Task: estimate the DFT-r2SCAN result for FeSbO4 [I41md] (spins ferromagnetic) (remark: doubtful).
Answer: maximum local spin moment 2.831 μB

Task: estimate the PBEsol+U result for the (010) surface of FeBi2SnO6 [P21/c] (12.0 Å film).
Answer: maximum local spin moment 3.646 μB

Q: What does vdW-DF-cx+U+SOC give for trigonal Eu2H3Br [#164]?
A: The maximum local spin moment is 6.699 μB and the largest absolute orbital contribution to an atom's magnetic moment is 0.021 μB.

Task: estimate the MVS result for rhombohedral CuLi3F6 [#146].
Answer: maximum local spin moment 1.166 μB

Task: estimate the r2SCAN+D4 result for rhombohedral CuAgF6 [#148] (+1.2% (11-20) biaxial strain).
Answer: maximum local spin moment 1.070 μB, total energy per atom referenced to zero strain 1.128 meV/atom and ⟨σ∥⟩ (tension positive) 1.207 GPa

Task: estimate the TASK result for rhombohedral CoPb2TeO6 [#148] (uniaxial strain ∥ [0001]: +3.6%).
Answer: maximum local spin moment 2.702 μB
Experimentally, unstrained CoPb2TeO6 (monoclinic ordered double perovskite, P21/c) has an ordered moment of 2.43 μB (for Co, 5 K, neutron powder diffraction).

Task: estimate the DFT-PBEsol result for tetragonal IrBaK2O4 [#119] (+1% (001) biaxial strain).
Answer: maximum local spin moment 1.109 μB and ⟨σ∥⟩ (tension positive) 1.787 GPa

Task: estimate the mBEEF result for a (110) slab of tetragonal AlNiS2 [#122] (t_film = 3.7 Å).
Answer: maximum local spin moment 0.874 μB

Task: estimate the DFT-HSE06 result for a (11-20) slab of trigonal IrBaGeO6 [#149] (t_film = 7.7 Å) (remark: not the ground state).
Answer: maximum local spin moment 1.299 μB

Task: estimate the r2SCAN+SOC result for delafossite cuprous ferrite.
Answer: maximum local spin moment 4.100 μB and largest absolute orbital contribution to an atom's magnetic moment 0.021 μB
Measurements on it find an ordered moment of 4.4 μB (for Fe, by neutron diffraction).

Q: What does HSE06+SOC give for triclinic MnPbLi2Cl6 [#2] (all spins aligned parallel)?
A: The maximum local spin moment is 4.547 μB and the largest absolute orbital contribution to an atom's magnetic moment is 0.001 μB.

Q: What does DFT-HSE06 give for CrGaBr2F [P4/mmm] (spins alternating (110) planes)?
A: The maximum local spin moment is 3.628 μB.

Task: estimate the r2SCAN+rVV10 result for rhombohedral MoCrF6 [#148].
Answer: maximum local spin moment 2.615 μB

Task: estimate the DFT-PBEsol result for a (001) slab of monoclinic MnTiO4 [#13] (t_film = 9.7 Å) (remark: not the ground state).
Answer: maximum local spin moment 2.437 μB

Q: What does DFT-HSE06 give for Se substituting for Al in MgAl2O4 [Cmcm] (1 in 12) (remark: doubtful: differences from other cells or methods may come from unequal k-meshes, smearings or other settings)?
A: The maximum local spin moment is 0.217 μB.

Q: What does r2SCAN+rVV10 give for tetragonal bismuth ferrite [#99] (uniaxial strain ∥ [110]: +1.2%)?
A: The maximum local spin moment is 3.938 μB, the total energy per atom referenced to zero strain is 1.094 meV/atom and the uniaxial tensile stress (negative in compression) is 2.365 GPa.
Experimentally, BiFeO3 (R3c) has an ordered moment of 3.9 μB (for Fe, give or take 0.2, including the spin that spreads onto neighbouring oxygen, at 5 K, by inelastic neutron scattering, on a single crystal).